DFT results

Q: What does LAK give for NaClO3 (sodium chlorate) (No. 198)?
A: The c33 is 74.0 GPa, the c44 is 15.3 GPa and the c66 is 15.3 GPa.
Experiment gives NaClO3 (P213) a C44 of 11.6 GPa (cubic, single crystal, 298 K).

Task: estimate the GGA-PBEsol result for GaCu8 (No. 139).
Answer: c33 195.6 GPa, c44 88.13 GPa, isotropic Poisson ratio (VRH) 0.349, polycrystalline longitudinal elastic wave velocity vl 5.039 km/s, isotropic aggregate VS 2.425 km/s and Debye temperature ΘD from the average sound velocity 358.3 K

Task: estimate the revPBE result for CrLiGe2O6 pyroxene.
Answer: c33 144 GPa, c44 54.7 GPa and c66 62.1 GPa

Task: estimate the LDA result for wurtzite ZnO (P63mc).
Answer: c33 239 GPa, c44 37.9 GPa and c66 41.8 GPa
In the lab, it shows a C33 of 210.9 GPa (single crystal, 300 K), a C44 of 42.47 GPa (single crystal, 300 K) and a C66 of 44 GPa (hexagonal, single crystal).